| formula | space group | case | theory | remark | result | experiment |
|---|---|---|---|---|---|---|
| PtS2Se2W | No. 12 | - | r²SCAN+rVV10 | - | V/N 21 Å³/atom | - |
| CdSe | No. 154 | - | DFT-r2SCAN | - | V/N 25 Å³/atom | CdSe (P63mc): volume = 28.05 Å³/atom (diffraction) |
| interface of β-AlIn0.25Ga0.75O3 with β-Al0.5In0.25Ga1.25O3 grown on β-Al0.5In0.25Ga1.25O3(−201) | - | - | a dielectric-dependent hybrid with spin–orbit coupling | - | electron barrier from β-AlIn0.25Ga0.75O3 into β-Al0.5In0.25Ga1.25O3 -0.342 eV; calculated Eg(β-AlIn0.25Ga0.75O3) 5.675 eV; calculated Eg(β-Al0.5In0.25Ga1.25O3) 5.127 eV | - |
| Sb2OSe2 | C2/m | - | HSE06 with spin–orbit coupling | - | intrinsic S at 900 K -580 μV K⁻¹ | - |
| PtSeS | P3m1 | S 2p3/2 core level | DFT-HSE06 | - | electron binding energy with the valence band edge Ev taken as zero 161.55 eV | - |
| Cu3PtY4 | No. 25 | - | DFT-r2SCAN | - | shear modulus 23.0 GPa; Young's modulus (Y) 62.8 GPa; Poisson's coefficient ν 0.37; crystallographic density Dx 7.08 g cm⁻³; hydrostatic bulk modulus 78.8 GPa; universal anisotropy 0.67 | - |
| SrFeF6 | P-1 | - | r²SCAN+U | - | paramagnetic Curie temperature θp 6.5 K | - |
| H6Mg2Os | No. 225 | n-type carriers | HSE06 with spin–orbit coupling | - | thermopower at 900 K for a doping level of 1e+18 cm⁻³ -759 μV K⁻¹; thermopower at 900 K for a doping level of 1e+19 cm⁻³ -561 μV K⁻¹; thermopower at 900 K for a doping level of 1e+20 cm⁻³ -364 μV K⁻¹; thermopower at 900 K for a doping level of 1e+21 cm⁻³ -181 μV K⁻¹ | - |
| Ag4Ca2LaSr | No. 166 | - | DFT-r2SCAN | - | EFG asymmetry parameter η at the La site 0.00; magnitude of the La quadrupole coupling constant 6.53 MHz; highest La NQR frequency 1.40 MHz | - |
| Lu2MnNiO6 | No. 14 | - | r²SCAN+U | - | vibrational free energy F_vib at T = 50 K 66 meV/atom; vibrational free energy F_vib at T = 100 K 64 meV/atom; vibrational free energy F_vib at T = 200 K 55 meV/atom; vibrational free energy F_vib at T = 298 K 39 meV/atom; vibrational free energy F_vib at T = 600 K -47 meV/atom; vibrational free energy F_vib at T = 1000 K -216 meV/atom | - |
| RuRhP | Pnma | - | DFT-r2SCAN | - | average net Bader charge per Ru atom 0.06 e; average net Bader charge per Rh atom 0.02 e; average net Bader charge per P atom -0.08 e | - |
| Tl(0001)/molybdenum disilicide-type MoSi2(110) interface | - | - | r²SCAN+rVV10 | - | W_sep 1.34 J/m2; work of adhesion (limited to the metal's work of cohesion) 0.94 J/m2; contact angle 0 °; interface spacing 2.69 angstrom | - |
| Ag2BaGeS2Se2 | No. 5 | - | r²SCAN with spin–orbit coupling | The undoped crystal's own electrons and holes change the coefficient by 10 μV/K or more up to 10¹⁸ per cm³ at 900 K, and the second set's often at heavier doping and lower temperature too. Those values hang on the gap, and on giving electrons and holes the same relaxation time. r2SCAN usually makes a gap too narrow. HSE06 gives these bands a gap of 1.29 eV | intrinsic S at 600 K -64 μV K⁻¹; intrinsic S at 900 K -41 μV K⁻¹ | - |
| Ti5MnFe6 | Immm | - | r²SCAN with spin–orbit coupling | - | magnetocrystalline anisotropy constant 0.039 MJ/m³; magnetic anisotropy energy (MAE) 0.0055 meV per magnetic atom; μ₀M_spin 0.60 T | - |
| IrSSb | No. 29 | - | DFT-HSE06 | - | calculated lowest direct band-gap energy E_dir 2.389 eV | - |
| C3ClN | No. 11 | - | HSE06+D3 | - | softest optical mode frequency at q = 0 (negative if unstable) 33.57 cm-1 | - |
| NZr4 | No. 64 | - | DFT-r2SCAN | - | elastic compliance constant s11 at T = 0 K 5.21 1/TPa; elastic compliance constant s22 at T = 0 K 5.13 1/TPa; elastic compliance constant s33 at T = 0 K 6.37 1/TPa; elastic compliance constant s12 at T = 0 K -0.94 1/TPa; elastic compliance constant s13 at T = 0 K -2.17 1/TPa; elastic compliance constant s23 at T = 0 K -0.92 1/TPa | - |
| MgTi | No. 187 | - | DFT-PBEsol | - | average DOS within approximately ±0.2 eV of the Fermi level 0.775 states/eV per atom; polarization-averaged intraband plasma energy 3.059 eV; Drude plasma frequency for light polarized in the basal plane 3.689 eV; intraband plasma frequency ωp (E ∥ c) 0.924 eV; direction-averaged ρλ 20.70 10⁻¹⁶ Ω m²; (ρλ)_ab 14.34 10⁻¹⁶ Ω m² | - |
| Nb3Zn3N | Fd-3m | - | DFT-r2SCAN | - | bare plasma frequency ωpl 2.16 eV; rms band velocity at the Fermi level 1.95 ×10⁵ m/s; λ × ρ0 22.7 ×10⁻¹⁶ Ω m² | - |
| In3Rh9Si2Y3 | No. 189 | - | DFT-r2SCAN | - | In 5p PDOS per atom integrated over occupied states 2.1; barycentre of the filled part of the In 5p band referenced to the Fermi energy -2.99 eV; Si 3p PDOS per atom integrated over occupied states 2.6; barycentre of the filled part of the Si 3p band referenced to the Fermi energy -4.24 eV | - |
| Cl6GeRb2 | No. 225 | - | r²SCAN+rVV10 | - | VBM-referenced center of mass of the occupied Cl 3p partial DOS -1.46 eV | - |
| Mg2SSe3Zn2 | No. 160 | at the lattice parameters of Cd2Zn2SSe3 | DFT-HSE06 | - | calculated lowest direct band-gap energy E_dir 2.549 eV | - |
| Hf4N6Zr | No. 12 | - | DFT-r2SCAN | - | ΔHf -1.9 eV atom⁻¹ | - |
| Au2CdSiS4 | I-42m | - | PET-OMat-S (machine-learned potential) | - | V/N 22 Å³/atom | - |
| ordered Zr0.5Ti0.5Si | No. 31 | - | DFT-r2SCAN | metallic, and in good metals electrons carry most of the heat | electronic contribution to the thermal conductivity at 300 K (Wiedemann–Franz law) 33 W/(m K); B/G 1.49; longitudinal sound velocity 7.56 km/s; vt 4.50 km/s; mean sound velocity vm 4.98 km/s; Debye temperature TD 586 K; minimum lattice thermal conductivity 1.4 W/(m K) | - |
| 2H-BaNiO3 | P63/mmc | Eu substituting for Ba, 1 in 6 | DFT-PBEsol | - | unit-cell parameter a 5.524 angstrom; c-axis length 4.808 angstrom; change in average atomic volume -1.563 % | - |
| Al6Cu2Mo | No. 164 | - | DFT-r2SCAN | - | unit-cell parameter a 3.954 angstrom; c-axis length 10.94 angstrom | - |
| Cu3GaHf2 | No. 69 | - | DFT-r2SCAN | - | partial DOS of Hf 5d states at EF per eV and Hf atom 1.21; partial DOS of Cu 3d states at EF per eV and Cu atom 0.18; partial DOS of Ga 4s states at EF per eV and Ga atom 0.027; partial DOS of Ga 4p states at EF per eV and Ga atom 0.51 | - |
| AsGeSc4Se2 | No. 10 | - | DFT-r2SCAN | - | elastic tensor component C46 14.8 GPa | - |
| C3H3KN10O2 | No. 2 | - | r²SCAN+rVV10 | - | K 3p PDOS per atom integrated over occupied states 6.0; VBM-referenced center of mass of the occupied K 3p partial DOS -11.77 eV; C 2p PDOS per atom integrated over occupied states 2.0; VBM-referenced center of mass of the occupied C 2p partial DOS -6.10 eV; O 2p PDOS per atom integrated over occupied states 4.8; VBM-referenced center of mass of the occupied O 2p partial DOS -3.48 eV | - |
| WZ InP | - | temperature: 600 K | r²SCAN+rVV10 | - | κL along a 21 W/(m K); κph ∥ b 21 W/(m K); κL,c 22 W/(m K) | - |
| AlC2NSi2 | No. 31 | - | DFT-r2SCAN | - | crystallographic density Dx 3.23 g cm⁻³; atomisation energy per atom 6.19 eV atom⁻¹ | - |